Calculated properties

Mg2ZnN2 [P63/mmc]; r2SCANh; cell volume per atom: 12.1 Å³ per atom
BaSbAsO6 [P312]; r2SCAN; cell volume per atom: 14.7 Å³ per atom
CaMgGa6B2 [P3m1]; r2SCAN; cell volume per atom: 16.6 Å³ per atom
low quartz (silicon(IV) oxide), spin-paired calculation; r2SCAN; cell volume per atom: 12.6 Å³ per atom [observed: SiO2 (P3221): volume 13.03 Å³/atom (diffraction)]
CaPdCl4 [P-421m]; r2SCAN+rVV10; cell volume per atom: 25.5 Å³ per atom
LuSF [P4/nmm]; r2SCAN+rVV10; cell volume per atom: 15.1 Å³ per atom [observed: LuSF (R-3m): volume 18.72 Å³/atom (diffraction)]
Sn2Pb2Se2TeS [P4/mmm], superlattice period 3 + 3; PBE; cell volume per atom: 29.7 Å³ per atom
KTa3O5F6 [R32]; r2SCAN; cell volume per atom: 17.3 Å³ per atom
Rb2Li2SiO4 [P-1]; r2SCAN; cell volume per atom: 16.0 Å³ per atom
half-Heusler titanium nickel stannide; SCAN; cell volume per atom: 16.9 Å³ per atom [observed: volume 17.44 Å³/atom (diffraction)]
La3Pb5 [Cmcm]; r2SCAN; cell volume per atom: 31.3 Å³ per atom
hexagonal lanthanum sesquioxide, at a pressure of 6 GPa; PBEsol; cell volume per atom: 15.3 Å³ per atom [observed: La2O3 (Ia-3) at ambient pressure: volume 18.62 Å³/atom (diffraction)]
CeCrB4 [Pbam]; r2SCAN; cell volume per atom: 10.3 Å³ per atom
Li3FeMoO5 [P-1]; r2SCAN; cell volume per atom: 9.0 Å³ per atom
barium beryllium fluoride [I41/amd]; r2SCAN+rVV10; cell volume per atom: 15.7 Å³ per atom [observed: BaBeF4 (Pnma): volume 13.86 Å³/atom (diffraction)]
lanthanum trichloride [Fm-3m]; SCAN; cell volume per atom: 22.4 Å³ per atom
thallium cadmium triiodide [Pnma]; HSEsol; cell volume per atom: 35.6 Å³ per atom
PaTaO5 [Pma2]; PBEsol; cell volume per atom: 14.2 Å³ per atom
Cs2HfI6 [Fm-3m]; r2SCAN; cell volume per atom: 45.7 Å³ per atom [observed: volume 43.46 Å³/atom (diffraction)]
CsKPtCl3Br3 [R3m]; PET-OMAD-S (machine-learned potential); cell volume per atom: 29.9 Å³ per atom
B2 rhodium aluminide; r2SCAN; cell volume per atom: 13.2 Å³ per atom
Sr4SeO3 [Pm-3m]; PBEsol; cell volume per atom: 20.9 Å³ per atom
Tl3TaS4 [I-43m]; r2SCAN+rVV10; cell volume per atom: 28.1 Å³ per atom [observed: volume 28.20 Å³/atom (diffraction)]
HgMg2S3 [P3m1]; PBEsol; cell volume per atom: 23.5 Å³ per atom